## orthorhombic Ba2OIF (Cmme)
r²SCAN+rVV10 results
cell volume per atom: 27.9 A^3/atom

## orthorhombic Pb2Pt2Al4CaSr (Amm2)
HSE06 hybrid DFT results
cell volume per atom: 22.3 A^3/atom

## Rb4Ce3PuTe8 (R-3m)
r²SCAN+rVV10 results
cell volume per atom: 39.5 A^3/atom

## tetragonal Cu8Fe (I4/mmm)
GGA-PBEsol results
remark: not the ground state
cell volume per atom: 11.4 A^3/atom

## B3 beryllium selenide, biaxial ε_∥ = -0.8%, (110) plane
r2SCAN meta-GGA results
cell volume per atom: 17.0 A^3/atom

## Nb2SC MAX phase
r2SCAN meta-GGA results
cell volume per atom: 13.8 A^3/atom

## orthorhombic sulfurous anhydride (SO2) (Aea2), pressurized to 0.5 GPa
PET-MAD-S 1.6+D3(BJ) (machine-learned potential) results
cell volume per atom: 16.9 A^3/atom
measured: SO2 (Aea2) at ambient pressure: volume 18.45 Å³/atom (143 K, diffraction)

## monoclinic MgSbF5 (C2/c)
r²SCAN+rVV10 results
cell volume per atom: 13.9 A^3/atom